First-principles data

r2SCAN run on SrCoZr₂N₄ (Cmcm) finished: volume = 13.0 Å³/atom
r2SCAN run on NiRh₂Te₄ (Fd-3m) finished: volume = 22.8 Å³/atom
r2SCAN run on Mo₄ZnGeC₂ (P-6m2) finished: volume = 13.2 Å³/atom
r2SCAN run on Na2HgSnSeS3 (P1) finished: volume = 27.8 Å³/atom
r2SCAN+U run on Ac2MnIrO8 (P-1) finished: volume = 14.7 Å³/atom
r2SCAN+rVV10 run on K₄BaV₂S₈ (Ibam) finished: volume = 26.8 Å³/atom; vs expt.: volume = 27.10 Å³/atom (153 K, diffraction)
HSE06 run on ordered Sr₀.₅Ca₀.₅Mn₂P₂ (Cmmm) (remark: doubtful) finished: volume = 20.9 Å³/atom
HSE06 run on In₅N₃As₂ (C2) finished: volume = 19.7 Å³/atom
HSE06 run on ordered MgTe₀.₇₅S₀.₂₅ (Cm) finished: volume = 30.6 Å³/atom
B3LYP run on KV2O4(IO3)3 (Ima2) finished: volume = 16.6 Å³/atom; vs expt.: volume = 15.30 Å³/atom (293 K, diffraction)
optB88-vdW run on Hg3As2BrCl (P1) finished: volume = 30.1 Å³/atom
MACE-MPA-0 (machine-learned potential) run on CuGe₂As₃ (Cc) finished: volume = 22.5 Å³/atom
r2SCAN+rVV10 run on La₆GeSb₂ (Amm2) finished: volume = 32.0 Å³/atom
r2SCAN+U+rVV10 run on TiMoF8 (Cmmm) finished: volume = 12.1 Å³/atom
r2SCAN-L run on ordered Mg₀.₂₅Zn₀.₇₅Se (P-43m) finished: volume = 23.6 Å³/atom
r2SCAN run on Y₂Cu₂Ge₃ (Cmcm) finished: volume = 18.6 Å³/atom